Task: estimate the PBEsol+DMFT result for PtPdAgIn (Pmmm).
Answer: electronic specific-heat coefficient γ 2.116 mJ/(mol K²)

Q: What does r2SCAN+rVV10 give for Tl3Mn2ScTe6 (C2/m)?
A: The energy above the convex hull is 22 meV per atom, the cohesive energy is 3.40 eV per atom, the N(E_F) is 0.39 per eV per atom, the bare linear specific-heat coefficient γ_b is 11.0 mJ/(mol K²), the ρ_calc is 7.25 g/cm^3 and the SOC-corrected formation energy is -0.601 eV per atom.

Q: What does r²SCAN give for ScZr2Ru3 (P-3m1)?
A: The energy above the convex hull is 0.0 meV per atom, the cohesive energy is 6.45 eV per atom, the N(E_F) is 0.28 per eV per atom, the bare linear specific-heat coefficient γ_b is 3.96 mJ/(mol K²) and the ρ_calc is 8.65 g/cm^3.

Task: estimate the r²SCAN result for VMoCoPt (Pmmm).
Answer: energy above the convex hull 102 meV per atom, cohesive energy 5.41 eV per atom, N(E_F) 0.55 per eV per atom, bare linear specific-heat coefficient γ_b 5.16 mJ/(mol K²), ρ_calc 12.32 g/cm^3 and SOC-corrected formation energy -0.240 eV per atom

Task: estimate the r²SCAN result for Ca4PdPt2Ag (R-3m).
Answer: energy above the convex hull 28 meV per atom, cohesive energy 4.07 eV per atom, N(E_F) 0.26 per eV per atom, bare linear specific-heat coefficient γ_b 4.88 mJ/(mol K²), ρ_calc 7.28 g/cm^3 and SOC-corrected formation energy -0.705 eV per atom

Task: estimate the r²SCAN result for Mn7Fe (Fm-3m).
Answer: energy above the convex hull 59 meV per atom, cohesive energy 3.35 eV per atom, N(E_F) 0.68 per eV per atom, bare linear specific-heat coefficient γ_b 12.80 mJ/(mol K²) and ρ_calc 6.79 g/cm^3

Q: What does r2SCAN+rVV10 give for amorphous As7Se65Te28 (remark: a learned potential made the glass)?
A: The S_vib(300 K) is 5.57 k_B per atom and the ZPE is 21.7 meV per atom.

Q: What does PBEsol give for Sc3Te (Cmcm)?
A: The lowest ω_opt(Γ) (< 0 if imaginary) is 80.99 1/cm, the α_V/3 (300 K) is 12.55 10⁻⁶/K, the overall Grueneisen parameter (T = 300 K) is 1.496, the C_p(300 K) is 99.16 J/(mol K) and the S_298.15 is 137.24 J/(mol K).

Q: What does r²SCAN give for fluorite calcium fluoride (CaF2)?
A: The heat capacity C_v at 50 K is 6.9 J/(mol K), the heat capacity C_v at 100 K is 28.8 J/(mol K), the heat capacity C_v at 200 K is 55.8 J/(mol K), the heat capacity C_v at 298 K is 65.1 J/(mol K), the heat capacity C_v at 600 K is 72.3 J/(mol K) and the heat capacity C_v at 1000 K is 73.8 J/(mol K).
Experiment gives CaF2 (Fm-3m) a heat capacity of 68.7 J/(mol K) (fluorite, 298 K).

Task: estimate the PBEsol+DMFT result for TiCrSb (Pnma).
Answer: electronic specific-heat coefficient γ 22.215 mJ/(mol K²)

Task: estimate the PET-MAD, harmonic, at constant volume, on a structure that the potential relaxed and DFT didn't result for Li3In2Se4F (Cm).
Answer: constant-volume heat capacity C_V at 298 K (MLIP, harmonic approximation) 225 J/(mol K)

Q: What does PET-OMAD-S (machine-learned potential) give for La2AsSe (Pmmn)?
A: The lowest ω_opt(Γ) (< 0 if imaginary) is 47.79 1/cm, the α_V/3 (300 K) is 7.872 10⁻⁶/K, the overall Grueneisen parameter (T = 300 K) is 1.167, the C_p(300 K) is 98.04 J/(mol K) and the S_298.15 is 171.24 J/(mol K).

Task: estimate the r²SCAN result for strontium metavanadate (SrV2O6) (Pnma).
Answer: average atomic volume at 300 K 12.65 Å³/atom, crystal density (300 K) 4.16 g/cm^3, B_static 78 GPa, inverse compressibility at 0 K 74 GPa, inverse compressibility at 300 K 71 GPa and isobaric heat capacity at 300 K 168.3 J/(mol K)
When it is measured, the volume is 12.49 Å³/atom (diffraction).

Task: estimate the PBEsol+DMFT result for SrLaRu2Pb2 (P4mm).
Answer: electronic specific-heat coefficient γ 13.608 mJ/(mol K²)

Q: What does PBEsol+DMFT give for TiTaSb (I4/mmm) (strained +5.4% in shear between [001] and [110])?
A: The electronic specific-heat coefficient γ is 4.650 mJ/(mol K²).

Task: estimate the r²SCAN result for YNbRu2 (Fm-3m).
Answer: energy above the convex hull 68 meV per atom, cohesive energy 6.09 eV per atom, N(E_F) 0.17 per eV per atom, bare linear specific-heat coefficient γ_b 1.60 mJ/(mol K²) and ρ_calc 9.19 g/cm^3

Task: estimate the PBEsol+DMFT result for molybdenum trisulfide (MoS3) (Imma) (under biaxial strain of -2% in the (001) plane).
Answer: electronic specific-heat coefficient γ 9.884 mJ/(mol K²)

Q: What does r²SCAN give for tetragonal pentamolybdenum trisilicide (Mo5Si3)?
A: The isobaric heat capacity at 300 K is 180.8 J/(mol K), the specific heat c at T = 300 K is 0.321 kJ/(kg K) and the electronic heat capacity is 3.2 J/(mol K).
As measured, it has a heat capacity of 43.095 cal/(mol K) (298 K).

Q: What does PBEsol+DMFT give for Co3Ni (R-3m) (-1.5% biaxial strain in the (0001) plane)?
A: The electronic specific-heat coefficient γ is 51.68 mJ/(mol K²).

Q: What does r²SCAN give for Pd2Al with Au substituted for 5 of the 16 Pd atoms?
A: The volume change relative to the constituent elements is -5.53 %, the enthalpy of formation is -0.7170 eV/atom and the energy relative to competing phases is -0.0138 eV/atom.

Task: estimate the r2SCAN+U result for BaW2O6 (C2/m).
Answer: heat capacity C_v at 50 K 43.2 J/(mol K), heat capacity C_v at 100 K 83.7 J/(mol K), heat capacity C_v at 200 K 138.6 J/(mol K), heat capacity C_v at 298 K 171.9 J/(mol K), heat capacity C_v at 600 K 207.9 J/(mol K) and heat capacity C_v at 1000 K 217.8 J/(mol K)

Q: What does r²SCAN give for FeCo5Pt12 (Cmmm)?
A: The energy above the convex hull is 0.0 meV per atom, the cohesive energy is 5.55 eV per atom, the N(E_F) is 0.53 per eV per atom, the bare linear specific-heat coefficient γ_b is 22.3 mJ/(mol K²), the ρ_calc is 17.61 g/cm^3 and the SOC-corrected formation energy is -0.170 eV per atom.

Task: estimate the PET-OMAD-S (machine-learned potential) result for Ti3CN2 (I4/mmm).
Answer: lowest ω_opt(Γ) (< 0 if imaginary) 230.4 1/cm, α_V/3 (300 K) 6.285 10⁻⁶/K, overall Grueneisen parameter (T = 300 K) 1.635, C_p(300 K) 106.50 J/(mol K) and S_298.15 83.04 J/(mol K)

Task: estimate the r²SCAN result for Mg2Pt9Ga (P4/mmm).
Answer: energy above the convex hull 7 meV per atom, cohesive energy 5.35 eV per atom, N(E_F) 0.79 per eV per atom, bare linear specific-heat coefficient γ_b 22.3 mJ/(mol K²), ρ_calc 17.2 g/cm^3 and SOC-corrected formation energy -0.537 eV per atom